Calculated properties

Q: What does r2SCAN give for barium vanadium sulfide (BaVS3) [Cmc2_1] (remark: doubtful: this method may have relaxed the cell to another structure than the given one)?
A: The mean atomic volume is 23.3 A^3/atom.
When BaVS3 (Cmc21) is measured, the volume is 21.73 Å³/atom (diffraction).

Task: estimate the CAM-B3LYP result for magnesium lanthanum tantalum oxide (Mg2LaTaO6) [R-3].
Answer: mean atomic volume 12.8 A^3/atom

Task: estimate the r2SCAN result for scandium niobium nitride (ScNbN2) [P3m1].
Answer: mean atomic volume 11.0 A^3/atom

Task: estimate the r2SCAN+rVV10 result for K2NaNpBr6 [P21/c].
Answer: mean atomic volume 33.0 A^3/atom

Task: estimate the r2SCAN+rVV10 result for Zn3Se2S [Imm2].
Answer: mean atomic volume 21.4 A^3/atom

Q: What does r2SCAN+rVV10 give for promethium rhodium bromide (Pm7RhBr12) [R-3]?
A: The mean atomic volume is 32.4 A^3/atom.

Q: What does PBEsol give for CrRu3 intermetallic [Pmm2]?
A: The mean atomic volume is 12.9 A^3/atom.

Task: estimate the SevenNet-l3i5 (machine-learned potential) result for rubidium fluoride (RbF2) [I4/mmm].
Answer: mean atomic volume 20.1 A^3/atom

Task: estimate the r2SCAN+rVV10 result for C6H12N2S4Sn [C2/c].
Answer: mean atomic volume 11.9 A^3/atom

Task: estimate the r2SCAN result for titanium palladium antimonide (Ti2PdSb3) [P-4m2].
Answer: mean atomic volume 20.3 A^3/atom

Task: estimate the r2SCAN+rVV10 result for yttrium zirconium telluride (YZrTe4) [P2/m].
Answer: mean atomic volume 32.7 A^3/atom

Task: estimate the PBEsol result for Hg3Zn3S4Se2 [P3m1] (uniaxial strain ∥ [11-20]: +1.5%).
Answer: mean atomic volume 23.4 A^3/atom

Task: estimate the r2SCAN+rVV10 result for cesium zinc tin selenide (Cs2ZnSn3Se8) [P2_12_12_1].
Answer: mean atomic volume 32.4 A^3/atom
Experimentally, it has a volume of 32.44 Å³/atom (293 K, diffraction).

Q: What does rVV10 give for C8H18N2O4 [C2/m] (under an applied pressure of 1 GPa)?
A: The mean atomic volume is 7.7 A^3/atom.
As measured, C8H18N2O4 (C2/m) at ambient pressure has a volume of 8.38 Å³/atom (298 K, diffraction).

Task: estimate the rVV10 result for C5N4 [R3c].
Answer: mean atomic volume 14.0 A^3/atom

Q: What does r2SCAN give for calcium aluminum arsenide (Ca11AlAs9) [Iba2]?
A: The mean atomic volume is 24.7 A^3/atom.